Calculated properties

La$_{2}$NiRu$_{2}$ in Immm | r2SCAN meta-GGA | imaginary part of the interband dielectric function at 3 eV 19 | imaginary part of the interband dielectric function at 5 eV 7.3
aluminum tantalate (AlTaO$_{4}$) in Cmmm | HISS | lowest q = 0 optical phonon frequency ν$_{opt}$ (minus sign if imaginary) 132.5 cm-1
CoIr6Ga5 in Immm | r²SCAN with spin–orbit coupling | μ$_{orb}$ of Co (spins ∥ a) 0.089 μB | μ$_{orb}$ of Co (spins ∥ c) 0.091 μB
C40 VSi2 in P6422 | DFT (PBEsol) | K$_{0}$ 188 GPa; vs expt.: bulk modulus 167.2 GPa (single crystal, Hill average of measured single-crystal elastic constants)
TaTiNb$_{2}$Zn$_{12}$ in I4/mmm | r2SCAN meta-GGA | D$_{calc}$ 8.441 g/cm^3 | average nearest-neighbour interatomic distance 2.745 angstrom | lattice parameter a 5.508 angstrom | unit cell dimension c 15.55 angstrom | average distance from Ta to its 12 nearest neighbors 2.749 angstrom | average distance from Ti to its 12 nearest neighbors 2.748 angstrom
Bi$_{2}$TaVO$_{8}$ in P2/c | r2SCAN meta-GGA | lattice parameter a 6.175 angstrom | unit-cell parameter b 10.42 angstrom | unit cell dimension c 6.197 angstrom | D$_{calc}$ 7.150 g/cm^3 | average nearest-neighbour interatomic distance 1.880 angstrom | conventional unit cell angle β 115.0 °
Zn2ZrF8 in C2/m | r2SCAN meta-GGA | energy separation ΔE to the next valence band 0.00 eV
Rb$_{2}$Sm$_{2}$PaTe$_{6}$ in C2/m | r²SCAN+rVV10 | mean Bader basin volume V$_{Bader}$ of Rb 30.6 Å3 | mean Bader basin volume V$_{Bader}$ of Sm 20.1 Å3 | mean Bader basin volume V$_{Bader}$ of Pa 23.3 Å3 | mean Bader basin volume V$_{Bader}$ of Te 50.9 Å3